DFT results

formula; space group; experiment; theory; result
RbMnF6; Fm-3m; -; r2SCAN+U; "theoretical density 2.23 g/cm³; energy above the convex hull of competing phases 98 meV atom⁻¹"
NaHg4Sb3; R-3m, No. 166; -; DFT-PBE; "theoretical density 7.73 g/cm³; energy above the convex hull of competing phases 77 meV atom⁻¹; E_coh 1.26 eV per atom; N(EF) 0.19 per eV per atom"
MnPtO4; P1, No. 1; -; r2SCAN+rVV10; "theoretical density 8.48 g/cm³; energy above the convex hull of competing phases 40 meV atom⁻¹; E_coh 4.83 eV per atom"
CsK2CrO4; I-42m; -; r2SCAN+U; theoretical density 3.44 g/cm³
K2InTaSe4; I-42m; -; r2SCAN+rVV10; "theoretical density 4.70 g/cm³; energy above the convex hull of competing phases 89 meV atom⁻¹; E_coh 4.01 eV per atom"
Rb2NiF5; P4/mmm, No. 123; -; r2SCAN+U; "theoretical density 3.75 g/cm³; energy above the convex hull of competing phases -9 meV atom⁻¹"
CrRhTeO6; P-421m; -; r2SCAN+U; "theoretical density 6.54 g/cm³; energy above the convex hull of competing phases 1 meV atom⁻¹"
Ti3Pt; Pm-3n, No. 223; -; r2SCAN+rVV10; "theoretical density 8.90 g/cm³; energy above the convex hull of competing phases -116 meV atom⁻¹; E_coh 5.91 eV per atom; N(EF) 0.71 per eV per atom"
MoO3·H2O; P21; H2MoO4 (phase not stated): density 3.112 g/cm³; r2SCAN+D4; theoretical density 3.79 g/cm³
Ta2VFe3; P63/mmc; -; DFT (r2SCAN); "theoretical density 11.70 g/cm³; energy above the convex hull of competing phases -28 meV atom⁻¹; E_coh 5.90 eV per atom; N(EF) 0.57 per eV per atom"
TlIn3I3Br; Pm; -; r2SCAN+rVV10; "theoretical density 5.90 g/cm³; energy above the convex hull of competing phases 12 meV atom⁻¹; E_coh 2.64 eV per atom"
SrMgH2F2; Cmc2_1, No. 36; -; optB86b-vdW; "theoretical density 3.21 g/cm³; energy above the convex hull of competing phases 25 meV atom⁻¹"
Ge6Si; R-3, No. 148; -; r2SCAN+rVV10; "theoretical density 4.96 g/cm³; energy above the convex hull of competing phases 4 meV atom⁻¹; E_coh 4.17 eV per atom"
VCr3N; P4/mmm, No. 123; -; DFT (r2SCAN); "theoretical density 6.39 g/cm³; energy above the convex hull of competing phases 78 meV atom⁻¹; E_coh 4.45 eV per atom; N(EF) 0.29 per eV per atom"
Cs2TeF6; Fm-3m, No. 225; -; DFT (r2SCAN); "theoretical density 4.19 g/cm³; energy above the convex hull of competing phases 66 meV atom⁻¹; E_coh 3.58 eV per atom"
NpAuHg; P6_3/mmc, No. 194; -; DFT (r2SCAN); "theoretical density 15.29 g/cm³; energy above the convex hull of competing phases -39 meV atom⁻¹; E_coh 3.25 eV per atom; N(EF) 0.50 per eV per atom"
TmAg2Zn; Fm-3m, No. 225; -; DFT (r2SCAN); "theoretical density 9.92 g/cm³; energy above the convex hull of competing phases 100 meV atom⁻¹; N(EF) 0.55 per eV per atom"
RuBe2; P-62m; -; DFT-PBE; "theoretical density 6.85 g/cm³; E_coh 5.13 eV per atom; N(EF) 0.12 per eV per atom"
Sb2C6AsF9; P1; -; r2SCAN+rVV10; "theoretical density 3.88 g/cm³; energy above the convex hull of competing phases 14 meV atom⁻¹; E_coh 5.11 eV per atom; N(EF) 0.00 per eV per atom"
Ti3SbH2; P42/mmc; -; DFT-PBE; "theoretical density 5.88 g/cm³; energy above the convex hull of competing phases 4 meV atom⁻¹; E_coh 4.33 eV per atom; N(EF) 0.71 per eV per atom"
AuF3; P212121; AuF3 (P6122): density 6.75 g/cm³ (293 K); r2SCAN+rVV10; "theoretical density 7.35 g/cm³; energy above the convex hull of competing phases 8 meV atom⁻¹; E_coh 2.76 eV per atom"
Tl4HgTe3; Ibam, No. 72; -; r2SCAN+rVV10; "theoretical density 8.98 g/cm³; energy above the convex hull of competing phases 8 meV atom⁻¹; E_coh 2.50 eV per atom"
Zr2O; Pnnm, No. 58; -; DFT (r2SCAN); "theoretical density 6.93 g/cm³; energy above the convex hull of competing phases 23 meV atom⁻¹; N(EF) 0.38 per eV per atom"
cubic sodium wolframate; -; -; DFT (r2SCAN); "theoretical density 5.20 g/cm³; energy above the convex hull of competing phases -78 meV atom⁻¹; E_coh 5.41 eV per atom"
CaZn(CO3)2; R-3; density 3.45 g/cm³ (minrecordite, given as specific gravity); DFT (r2SCAN); "theoretical density 3.50 g/cm³; energy above the convex hull of competing phases 1 meV atom⁻¹; E_coh 5.59 eV per atom"
Ti2Co4SnSi; R-3m, No. 166; -; DFT-PBE; "theoretical density 7.63 g/cm³; energy above the convex hull of competing phases 16 meV atom⁻¹; E_coh 5.30 eV per atom; N(EF) 0.27 per eV per atom"
Lu2Hf2BS3; P-3m1, No. 164; -; DFT-PBE; "theoretical density 9.52 g/cm³; energy above the convex hull of competing phases -4 meV atom⁻¹; E_coh 6.05 eV per atom; N(EF) 0.34 per eV per atom"
VAu4; I4/m; -; DFT-PBE; "theoretical density 16.15 g/cm³; energy above the convex hull of competing phases 5 meV atom⁻¹; E_coh 3.54 eV per atom; N(EF) 0.96 per eV per atom"
ReSn2P2; P-6m2, No. 187; -; DFT-PBEsol; "theoretical density 7.86 g/cm³; N(EF) 0.31 per eV per atom"
tripotassium nitride; P4/mmm, No. 123; -; DFT (r2SCAN); "theoretical density 1.23 g/cm³; energy above the convex hull of competing phases 485 meV atom⁻¹; E_coh 1.43 eV per atom; N(EF) 0.09 per eV per atom"
scheelite-type calcium selenate; -; density 3.93 g/cm³ (tetragonal), a = 5.048, c = 11.664 Å (synchrotron X-ray powder diffraction); DFT-PBEsol; "theoretical density 4.107 g/cm³; mean NN distance 1.794 Å; lattice parameter along the a axis 5.054 Å; c 11.59 Å; average Se-site bond length (4 nearest neighbors) 1.668 Å"
Zn2AlSbTe2; Imm2, No. 44; -; r2SCAN+rVV10; "theoretical density 5.19 g/cm³; energy above the convex hull of competing phases 17 meV atom⁻¹; E_coh 2.90 eV per atom"